Formula & Symmetry & Case & Theory & Remark & Result & measured \\
\hline
BiGaS3 & Ama2 & - & r2SCAN+rVV10 shifted to the HSE06 gap & - & refractive index n$_a$ at 589 nm 3.00; refractive index at 589 nm for light polarized along b 2.96; refractive index n$_c$ at 589 nm 2.95 & - \\
tetragonal Ti$_2$Co$_2$RhIrSi$_2$ & #115 & - & r2SCAN meta-GGA & - & reflectivity at 450 nm 53 %; reflectivity at 550 nm 46 %; reflectivity at 633 nm 47 %; reflectivity at 650 nm 47 % & - \\
orthorhombic La$_3$CoZn$_2$ intermetallic & #62 & - & r2SCAN meta-GGA & - & J$_s$ 0.020 T; spin polarization at the Fermi level -1 % & - \\
monoclinic CrRh$_3$Ir$_2$ intermetallic & #11 & - & r2SCAN + SOC & - & magnetocrystalline anisotropy constant 1.74 MJ/m³; E$_{MCA}$ 0.90 meV per magnetic atom; spin contribution to the magnetization 0.13 T & - \\
rhombohedral BaMg$_3$(CO$_3$)$_4$ & #155 & Cl$_{\mathrm{O}}$ defect, reduced coordinates (0.87, 0, 0.5), position 9e & r2SCAN with HSE06 band edges & - & zero-phonon line (ZPL) for hole capture at q = 0 3.94 eV; d$_{FC}$ (hole capture, initial charge state 0) 2.54 eV; average phonon energy for hole capture in charge state 0 79 meV; classical activation energy for non-radiative capture of a hole by the defect with charge 0 0.19 eV; photoluminescence peak energy for radiative recombination of a valence-band hole with the defect in charge state 0 1.40 eV; 300 K emission peak width (FWHM) for capture of a VBM hole by the 0 charge state 1.11 eV & - \\
cubic rubidium cadmium fluoride (Rb$_3$Cd$_4$F$_{12}$) & #229 & - & r2SCAN meta-GGA & - & Rb 4p orbital occupancy per atom 6.0; rubidium 4p band centre (filled states only, Fermi level at zero) -7.57 eV; Cd 4d orbital occupancy per atom 9.9; cadmium 4d band centre (filled states only, Fermi level at zero) -5.32 eV; F 2p orbital occupancy per atom 5.8; fluorine 2p band centre (filled states only, Fermi level at zero) -1.84 eV & - \\
monoclinic francium osmium oxide (Fr$_5$OsO$_6$) & #12 & - & r2SCAN meta-GGA & - & energy above the convex hull 11 meV/atom; crystal density 8.25 g/cm³; ΔE$_f$ with SOC -1.399 eV atom⁻¹ & - \\
hexagonal NaLa$_3$SiS$_7$ & #173 & - & r2SCAN shifted to the HSE06 gap & - & RI at 589 nm (polarization ⊥ c) 2.55; refractive index n$_c$ at 589 nm 2.56 & - \\
CuSeO4 & P-1 & - & r2SCAN+U & - & main component V$_{zz}$ of the EFG tensor at Se -1.59 ×10²¹ V/m²; (V$_{xx}$ − V$_{yy}$)/V$_{zz}$ at the Se site 0.84 & - \\
tetragonal BaCuBi intermetallic & #109 & - & GGA-PBEsol & - & bulk modulus B 45 GPa & - \\
monoclinic gold(I) fluoride (AuF) & #11 & T/K = 600 & r2SCAN+rVV10 & - & median group velocity of heat-carrying phonons along the direction of lowest thermal conductivity 0.75 km/s; median relaxation time τ of the heat carriers in the most thermally resistive direction 4.3 ps & - \\
orthorhombic lithium cobalt iron oxide (LiCoFeO$_4$) & #74 & - & HSE06 hybrid DFT & - & theoretical E$_g$ (direct) 3.07 eV & - \\
LiAsF6 & R-3 & holes & r2SCAN + SOC & The holes are so heavy that they may hop rather than move in bands, which the calculation assumes & maximum S²σ/τ at 300 K 9.1 ×10¹⁰ W/(m K² s); maximum S²σ/τ at 600 K 7.3 ×10¹⁰ W/(m K² s); maximum S²σ/τ at 900 K 6.4 ×10¹⁰ W/(m K² s) & - \\
tetragonal Zr$_3$Tc$_2$Al intermetallic & #123 & - & r2SCAN meta-GGA & - & ⟨ε$_2$^inter⟩ (800–2500 nm) 21 & - \\
orthorhombic barium scandium palladium antimonide (Ba$_2$ScPd$_4$Sb$_3$) & #21 & Rb$_{\mathrm{Ba}}$ defect, 1/6 substitution & HSE06 hybrid DFT & - & density of states within about 0.4 eV of the Fermi energy 0.419 states/eV per atom & - \\
rhombohedral potassium hexafluoroiridate(V) (KIrF$_6$) & #148 & - & r2SCAN meta-GGA & - & K/μ 2.01; longitudinal sound velocity v$_L$ 2.61 km/s; shear wave velocity 1.43 km/s; mean sound velocity v$_m$ 1.59 km/s; Debye temperature θ$_D$ 194 K; minimum lattice thermal conductivity 0.51 W/mK & - \\
triclinic Eu(H$_2$SO$_4$)$_2$(HSO$_4$)$_2$ & #2 & - & r2SCAN+rVV10 & - & energy above the convex hull 35 meV/atom; cohesive energy (E$_{coh}$) 4.24 eV atom⁻¹; crystal density 2.89 g/cm³ & - \\
hexagonal W$_2$Cr$_2$CN$_3$ & #187 & - & PBEsol+DMFT & - & max. long-lived d moment (PM state) 0.303 μB; highest instantaneous on-site magnetic moment of the d electrons 1.931 μB & - \\
orthorhombic Zr$_6$O$_2$N & #58 & - & r2SCAN meta-GGA & - & ρλ figure of merit along the worst transport axis 31.7 ×10⁻¹⁶ Ω m² & - \\
tetragonal ordered BeGe$_{0.5}$Si$_{0.5}$As$_2$ & #82 & - & r2SCAN meta-GGA & - & elastic stiffness C11 140 GPa; elastic stiffness C12 50.5 GPa; elastic stiffness C13 49.8 GPa; elastic stiffness C33 143 GPa; elastic stiffness C44 74.0 GPa; elastic stiffness C66 74.3 GPa & - \\
delafossite PdCoO$_2$ & #166 & (10$\bar{1}$0)-plane biaxial strain: -0.8% & GGA-PBEsol & without LO-TO splitting & top zone-centre optical mode 705 1/cm & unstrained PdCoO2 (delafossite, R-3m): highest zone-centre phonon 730 cm⁻¹ (single crystal) \\
tetragonal strontium palladium arsenide (SrPd$_4$As$_3$) & #123 & - & r2SCAN meta-GGA & - & elastic stiffness C11 163 GPa; elastic stiffness C12 66.6 GPa; elastic stiffness C13 85.9 GPa; elastic stiffness C33 145 GPa; elastic stiffness C44 34.5 GPa; elastic stiffness C66 23.5 GPa & - \\
YAuSb & P3m1 & - & r2SCAN+rVV10 & - & average Bader volume of Y 16.3 Å³; average Bader volume of Au 27.7 Å³; average Bader volume of Sb 29.1 Å³ & - \\
tetragonal Ni$_5$SiS$_2$ & #139 & - & r2SCAN+rVV10 & - & elastic stiffness C11 208 GPa; elastic stiffness C12 52.9 GPa; elastic stiffness C13 30.4 GPa; elastic stiffness C33 71.1 GPa; elastic stiffness C44 29.3 GPa; elastic stiffness C66 98.2 GPa & - \\